According to r2SCAN + spin-orbit coupling, hole carriers in Sn₄TeSe₂S (P2/m) (remark: The undoped crystal's own electrons and holes change the coefficient by 10 μV/K or more up to 10¹⁹ per cm³ at 300 K, up to 10²⁰ at 600 K and up to 10²⁰ at 900 K, and the second set's often at heavier doping and lower temperature too. Those values, of which some even have their sign reversed, hang on the overlap, and on giving electrons and holes the same relaxation time. r2SCAN can close a real gap. HSE06 gives these bands no gap) has a highest power factor over relaxation time (with a coefficient of at least 100 microvolt per K, 600 K) of 86 ×10¹⁰ W/(m K² s).

According to hybrid DFT (HSE06), LaBaKF₆ (P6̄) has a calculated band gap of 9.09 eV.

According to DFT (r2SCAN), Ho3CrB7 (Cmcm) (remark: metallic, and in good metals electrons carry most of the heat) has a bulk over shear modulus of 1.09, a longitudinal sound speed of 6.82 km/s, a transverse sound speed of 4.38 km/s, a mean sound speed of 4.81 km/s, a Debye temperature of 636 K and a minimum lattice thermal conductivity of 1.7 W/(m K).

At the r2SCANh level, TaTi₂GaO₈ (P2₁/m) shows a magnetic moment of 0.00 μB/atom.

At the r2SCAN+rVV10 with HSE06 band edges level, Pnma CaSnO₃(001) on an I4̄2d CuGaSe₂(110) substrate, fit 2 shows a valence offset (film less substrate) of -2.94 eV and a conduction offset (film less substrate) of -0.100 eV.

At the r2SCAN with HSE06 band edges level, interstitial Li in LiTa3O8 (C2/c) (in the growth that favours it most) (remark: further charges may be stable) shows a formation energy with Fermi level in mid gap of -0.84 eV.

At the DFT (r2SCAN) level, MgHfZr2 (P4/mmm) shows an absorption of a small sphere in water (400 to 700 nm) of 15 μm²/μm³ and an absorption of a small sphere in water (700 to 1350 nm) of 4.0 μm²/μm³.

At the hybrid DFT (HSE06) level, a random solid solution of VTiO₃ (C2/c) shows a calculated band gap of 0.75 eV.

At the DFT (r2SCAN) level, CaBaP₄O₁₂ (P2₁/c) shows an energy above hull of 0.0 meV/atom, a cohesive energy of 5.61 eV/atom and a density of 3.20 g/cm³.

According to r2SCAN+U, KMo₂O₁₃P₃ (C2/c) has a calculated band gap of 2.68 eV.

According to r2SCAN + spin-orbit coupling, holes in Ag2In2SeS3 (C2) (remark: The undoped crystal's own electrons and holes change the coefficient by 10 μV/K or more up to 10¹⁹ per cm³ at 900 K, and the second set's often at heavier doping and lower temperature too. Those values hang on the gap, and on giving electrons and holes the same relaxation time. r2SCAN usually makes a gap too narrow. HSE06 gives these bands a gap of 1.36 eV) has a Seebeck coefficient at 300 K (doping 1e+18 per cm³) of 478 μV/K, a Seebeck coefficient at 300 K (doping 1e+19 per cm³) of 290 μV/K, a Seebeck coefficient at 300 K (doping 1e+20 per cm³) of 146 μV/K and a Seebeck coefficient at 300 K (doping 1e+21 per cm³) of 67 μV/K.

At the DFT (r2SCAN) level, Ba2SrBiO6 (P-31c) shows a site moments (O) of 0.16 μB.

According to DFT (r2SCAN), bismuth oxyselenide (Bi₂O₂Se) (I4/mmm) has a shear modulus of 27 GPa and a Young's modulus of 74 GPa. Experimentally, Bi2O2Se (I4/mmm) has a Young's modulus of 59.9 GPa.

At the DFT (r2SCAN) level, Ag₄Sc₃Ge₄ (Immm) shows a mean Bader charge (Sc) of 1.58 e, a mean Bader charge (Ag) of -0.42 e and a mean Bader charge (Ge) of -0.77 e.

According to DFT (r2SCAN), Pt₈Rh₃Ni₂ (P1̄) has a magnetisation of 0.42 T and a spin polarisation at Fermi level of -12 %.

At the r2SCAN+rVV10 level, the (010) surface of NO2F (Cmcm) shows a surface energy of 0.10 J/m2.

At the DFT (r2SCAN) level, PbO2 (I41/amd) shows an electron effective mass of 0.21 m_e.

According to hybrid DFT (HSE06), chlorine substituting for oxygen (Cl_O) in amorphous GeO₂ (arithmetic mean over sites) (remark: this method failed its lab check; a learned potential made the glass; the carrier often lies away from the defect) has a transition level above valence band (+1/0) of 4.01 eV, a transition level below conduction band (+1/0) of 1.21 eV, a transition level above valence band (0/-1) of 3.74 eV, a transition level below conduction band (0/-1) of 1.49 eV, a transition level above valence band (+1/-1) of 3.88 eV and a transition level below conduction band (+1/-1) of 1.35 eV.

According to r2SCAN + spin-orbit coupling, CsGeTaS5 (P-1) (remark: The undoped crystal's own electrons and holes change the coefficient by 10 μV/K or more up to 10¹⁸ per cm³ at 900 K, and the second set's often at heavier doping and lower temperature too. Those values hang on the gap, and on giving electrons and holes the same relaxation time. r2SCAN usually makes a gap too narrow. HSE06 gives these bands a gap of 1.70 eV) has a undoped conductivity over relaxation time (best conducting, 600 K) of 0.00024 ×10¹⁸ per Ω m s, a undoped conductivity over relaxation time (best conducting, 900 K) of 0.022 ×10¹⁸ per Ω m s, a undoped conductivity over relaxation time (second, 600 K) of 4.8e-05 ×10¹⁸ per Ω m s, a undoped conductivity over relaxation time (second, 900 K) of 0.0035 ×10¹⁸ per Ω m s, a undoped conductivity over relaxation time (third, 600 K) of 2.2e-05 ×10¹⁸ per Ω m s and a undoped conductivity over relaxation time (third, 900 K) of 0.0015 ×10¹⁸ per Ω m s.

At the PBEsol+DMFT at 600 K with U = 3.5 eV level, cubic perovskite CaNbO3 (Pm-3m) (u: 3.5, double counting: following, bands: pbesol, kelvin: 600) shows a magnetic ions' share of the states at the poorer edge of the gap by DMFT, taken as 0 if there is no gap or a wide band sets it of 0.00 %.

According to r2SCAN+rVV10 with HSE06 band edges, a hydrogen interstitial defect (Hᵢ) in ZnHgMg₂Se₄ (I4̄2m) (at the chemical potential limit most favorable to the defect) has a formation energy with Fermi level at valence band top (charge +1) of 0.24 eV and a formation energy with Fermi level at valence band top (charge -1) of 3.75 eV.

At the r2SCAN+U level, NiSbF5 (P-1) shows a mean field temperature of 75 K, a Curie Weiss temperature of -75 K, a magnon bandwidth of 20 meV, a fastest magnon speed of 11 km/s and a slowest magnon speed of 1.2 km/s.

At the DFT (r2SCAN) level, Ag2GaS3 (Imm2) shows an elastic constant (C44) of 22.8 GPa, an elastic constant (C55) of 23.2 GPa and an elastic constant (C66) of 7.3 GPa.

At the hybrid DFT (HSE06) level, a sulfur vacancy defect (v_S) in CuLaTeS (P2₁/c) (remark: further charges may be stable) shows a transition level above valence band (+2/+1) of 0.51 eV, a transition level below conduction band (+2/+1) of 0.55 eV, a transition level above valence band (+1/0) of 0.75 eV and a transition level below conduction band (+1/0) of 0.32 eV.

According to DFT (r2SCAN), AlV₄C₂P (P6̄m2) has a mean interband ε2 from 800 to 2500 nm of 31.

According to DFT (r2SCAN), IrRhGe₂ (Pmn2₁) has a resistivity times mean free path along worst axis of 24.5 ×10⁻¹⁶ Ω m².

According to r2SCAN+rVV10 with HSE06 band edges, Im3̄m Nb(110) on I4/mcm TlSe(110) (remark: this method failed a lab check: a barrier's change between two metals on one substrate) has an electron barrier of 0.0347 eV and a hole barrier of 0.488 eV.

According to r2SCAN with HSE06's shift, amorphous AsSe (atomic ratio As:Se = 37:63) (remark: a learned potential made the glass) has a refractive index at 1550 nm of 2.799.

At the hybrid DFT (HSE06) level, ZrNa₂Br₆ (P3̄1m) shows a calculated band gap of 3.85 eV.

According to DFT (r2SCAN), Pd₆Mg₂B (P4/mmm) has a volume of 14.7 Å³/atom.

At the vdW-DF2 level, lithium hydroxide (LiOH) (P4/nmm) shows a volume of 9.4 Å³/atom. As measured, LiOH (P4/nmm) has a volume of 9.08 Å³/atom (diffraction).

According to HSE06 with r2SCAN's spin-orbit shift, In2Se3-oct on GeS (remark: unreliable, as it has next to no gap) has a calculated lower sheet's gap of 2.38 eV and a calculated upper sheet's gap of 1.50 eV.